| compound | symmetry | method | result | measured |
|---|---|---|---|---|
| MnSnS$_2$ | #129 | r2SCAN | calculated least direct gap 0.95 eV | - |
| strontium zincate | #152 | HSE06 | calculated least direct gap 3.86 eV | SrZnO2 (Pnma): band gap = 3.95 eV (nanostructure, optical absorption edge) |
| platinic bromide | #43 | HSE06+D3 | calculated least direct gap 0.88 eV; density 6.71 g/cm³ | - |
| Pb$_5$Te$_3$I$_4$ | #2 | HSE06 | calculated least direct gap 1.66 eV | - |